DFT results

DFT (PBEsol) gives tetragonal InAl2PAs2 in I-4m2 a lowest optical phonon at the zone centre (negative if imaginary) of 62.61 cm⁻¹.

PET-OMat-S (machine-learned potential) predicts that hcp Y in P6_3/mmc has a lowest optical phonon at the zone centre (negative if imaginary) of 77.20 cm⁻¹.

DFT (PBE) gives rhombohedral BaTiO3 a lowest optical phonon at the zone centre (negative if imaginary) of 155.3 cm⁻¹, a mean electronic relative permittivity of 5.505, a long-wavelength refractive index (mean over directions) of 2.346 and a birefringence (extraordinary less ordinary index) of -0.144. Experimentally, BaTiO3 (P4mm) has a refractive index of 2.365 (at 546 nm) and a size of the birefringence of 0.064 (single crystal, at 600 nm). Experimentally, BaTiO3 (tetragonal perovskite, P4mm) has an electronic permittivity of 5.3 (single crystal, ellipsometry).

DFT (PBEsol) gives GaAl2As3 in P3m1 a lowest optical phonon at the zone centre (negative if imaginary) of 60.22 cm⁻¹, a mean lattice thermal conductivity at 300 K of 37.28 W/(m K), a lattice thermal conductivity across the c axis at 300 K of 40.22 W/(m K), a lattice thermal conductivity along the c axis at 300 K of 31.41 W/(m K) and a mean lattice thermal conductivity at 300 K with a single isotope of each element of 37.62 W/(m K).

PET-OMAD-S (machine-learned potential) gives NbRu2Ta in Fm-3m a lowest optical phonon at the zone centre (negative if imaginary) of 133.1 cm⁻¹.

DFT (PBE) gives cubic diamond (C) (uniaxial strain ∥ [001]: +1.6%, transverse dimensions constant) a lowest optical phonon at the zone centre (negative if imaginary) of 1273 cm⁻¹.

DFT (PBEsol) gives cubic lithium lead fluoride LiPbF3 in Pm-3m (lattice fixed to that of LiBaF3) a lowest optical phonon at the zone centre (negative if imaginary) of -117.0 cm⁻¹.

DFT (PBEsol) gives InScAl2N4 in I-4 a lowest optical phonon at the zone centre (negative if imaginary) of 185.1 cm⁻¹, a mean electronic relative permittivity of 6.009, a mean lattice thermal conductivity at 300 K of 36.83 W/(m K), a lattice thermal conductivity across the c axis at 300 K of 38.14 W/(m K), a lattice thermal conductivity along the c axis at 300 K of 34.22 W/(m K) and a mean lattice thermal conductivity at 300 K with a single isotope of each element of 36.94 W/(m K).

DFT-LDA predicts that hexagonal tin zinc sulfide SnZnS2 in P-6m2 has a lowest optical phonon at the zone centre (negative if imaginary) of -34.79 cm⁻¹.

r2SCAN meta-GGA predicts that trigonal hafnium molybdenum carbide HfMoC in P3m1 has a lowest optical phonon at the zone centre (negative if imaginary) of 123.8 cm⁻¹.

DFT (PBEsol) predicts that rhombohedral lithium scandium sulfide LiScS2 in R-3m (under 2 GPa) has a lowest optical phonon at the zone centre (negative if imaginary) of 213.5 cm⁻¹, a mean lattice thermal conductivity at 300 K of 7.160 W/(m K), a lattice thermal conductivity across the c axis at 300 K of 9.126 W/(m K), a lattice thermal conductivity along the c axis at 300 K of 3.230 W/(m K) and a mean lattice thermal conductivity at 300 K with a single isotope of each element of 7.237 W/(m K).

DFT (PBEsol) predicts that trigonal hafnium titanium aluminum carbide HfTi3Al2C2 in P3m1 has a lowest optical phonon at the zone centre (negative if imaginary) of 80.35 cm⁻¹, a resistivity from phonons at 300 K (in the basal plane) of 9.531 μΩ cm, a resistivity from phonons at 300 K (along c) of 39.56 μΩ cm, an electron-phonon coupling constant λ of 0.167 and an electrons' mean free path at 300 K of 14.27 nm.